Computed values

formula & symmetry & method & result & observed \\
\hline
MnO$_6$PtSb & Pc & DFT-HSE06 & sizes of the largest moments within atomic spheres (Mn) 3.34 μB & - \\
CaO$_4$Re & Pbcn & DFT-HSE06 & sizes of the largest moments within atomic spheres (Re) 0.40 μB & - \\
AgFeF4 & Cmcm & DFT-HSE06 & sizes of the largest moments within atomic spheres (Fe) 4.07 μB; sizes of the largest moments within atomic spheres (F) 0.11 μB & - \\
Cl$_6$CrHgSb & P312 & DFT-HSE06 & sizes of the largest moments within atomic spheres (Cr) 2.77 μB & - \\
CsPbNiF6 & P312 & DFT-HSE06 & sizes of the largest moments within atomic spheres (Ni) 1.79 μB; sizes of the largest moments within atomic spheres (Pb) 0.19 μB; sizes of the largest moments within atomic spheres (F) 0.13 μB & - \\
Cl$_2$I$_4$Rb$_2$U & C2/m & DFT-HSE06 & sizes of the largest moments within atomic spheres (U) 1.88 μB & - \\
Cr$_2$La$_2$O$_7$Sr & I4/mmm & DFT-HSE06 & sizes of the largest moments within atomic spheres (Cr) 2.35 μB & - \\
Mg14CoMnO16 & Pmmm & DFT-HSE06 & sizes of the largest moments within atomic spheres (Mn) 4.14 μB; sizes of the largest moments within atomic spheres (Co) 2.58 μB & - \\
AsCa$_2$NNi & P4/mmm & DFT-HSE06 & sizes of the largest moments within atomic spheres (Ni) 1.01 μB; sizes of the largest moments within atomic spheres (N) 0.27 μB & - \\
orthorhombic lithium manganese(III) oxide & - & DFT-HSE06 & sizes of the largest moments within atomic spheres (Mn) 3.27 μB & ordered moment = 3.69 μB (for Mn, at 11 K, by neutron diffraction, on a powder) \\
Mn$_3$O$_{14}$Sb$_3$Y$_2$ & C2/m & DFT-HSE06 & sizes of the largest moments within atomic spheres (Mn) 4.34 μB & - \\
CrO$_{24}$P$_6$Sb$_3$ & R3 & DFT-HSE06 & sizes of the largest moments within atomic spheres (Cr) 2.45 μB & - \\
LiMnO(AsO4) & P-1 & DFT-HSE06 & sizes of the largest moments within atomic spheres (Mn) 2.50 μB & - \\
palladium trifluoride & R$\bar{3}$c & DFT-HSE06 & sizes of the largest moments within atomic spheres (Pd) 0.75 μB & PdF3 (R-3): ordered moment = 1.75 μB (powder, for Pd, neutron diffraction) \\
CaFe4(PO4)4 & P1 & DFT-HSE06 & sizes of the largest moments within atomic spheres (Fe) 3.88 μB; sizes of the largest moments within atomic spheres (O) 0.12 μB & - \\
TlFeBr5 & P-1 & DFT-HSE06 & sizes of the largest moments within atomic spheres (Fe) 3.91 μB; sizes of the largest moments within atomic spheres (Br) 0.15 μB & - \\
AcBiCr2O6 & R3 & DFT-HSE06 & sizes of the largest moments within atomic spheres (Cr) 2.43 μB & - \\
Ag$_2$CuF$_6$Sr & P2$_1$/c & DFT-HSE06 & sizes of the largest moments within atomic spheres (Cu) 0.83 μB & - \\
BiCl$_6$Pd & C2/m & DFT-HSE06 & sizes of the largest moments within atomic spheres (Pd) 0.51 μB & - \\
BaCuFO$_4$P & P2$_1$2$_1$2$_1$ & DFT-HSE06 & sizes of the largest moments within atomic spheres (Cu) 0.79 μB & - \\
Cu$_2$(SeO$_3$)$_2$·H$_2$O & P2$_1$/c & DFT-HSE06 & sizes of the largest moments within atomic spheres (Cu) 0.78 μB & - \\
Ba$_2$F$_8$Zn & C2/m & DFT-HSE06 & sizes of the largest moments within atomic spheres (F) 0.47 μB; sizes of the largest moments within atomic spheres (Zn) 0.28 μB & - \\
IrK$_2$O$_6$Rb$_3$ & C2/m & DFT-HSE06 & sizes of the largest moments within atomic spheres (Ir) 0.81 μB; sizes of the largest moments within atomic spheres (O) 0.26 μB & - \\
Li2VBr4 & Cmmm & DFT-HSE06 & sizes of the largest moments within atomic spheres (V) 2.59 μB & - \\
Bi$_2$CoFeO$_6$ & P4mm & DFT-HSE06 & sizes of the largest moments within atomic spheres (Fe) 3.74 μB; sizes of the largest moments within atomic spheres (Co) 2.83 μB; sizes of the largest moments within atomic spheres (O) 0.34 μB & - \\
ordered Cs$_{1.5}$Na$_{0.5}$TcO$_4$ & C2/m & DFT-HSE06 & sizes of the largest moments within atomic spheres (Tc) 0.41 μB & - \\
Ni$_3$S$_4$V & P$\bar{4}$3m & DFT-HSE06 & sizes of the largest moments within atomic spheres (Ni) 0.94 μB; sizes of the largest moments within atomic spheres (V) 0.13 μB & - \\
NiO$_6$TeZr & P$\bar{3}$1c & DFT-HSE06 & sizes of the largest moments within atomic spheres (Ni) 1.77 μB & - \\
MgO$_4$Ti$_2$ & P1 & DFT-HSE06 & sizes of the largest moments within atomic spheres (Ti) 0.69 μB & - \\
CoCrFeO$_4$ & Imma & DFT-HSE06 & sizes of the largest moments within atomic spheres (Fe) 3.79 μB; sizes of the largest moments within atomic spheres (Co) 2.56 μB; sizes of the largest moments within atomic spheres (Cr) 2.42 μB & - \\
Cl$_6$MnRbV & C2 & DFT-HSE06 & sizes of the largest moments within atomic spheres (Mn) 4.49 μB; sizes of the largest moments within atomic spheres (V) 1.76 μB & - \\
IrMg$_2$NiO$_6$ & P2$_1$/c & DFT-HSE06 & sizes of the largest moments within atomic spheres (Ni) 1.59 μB; sizes of the largest moments within atomic spheres (Ir) 1.16 μB; sizes of the largest moments within atomic spheres (O) 0.19 μB & - \\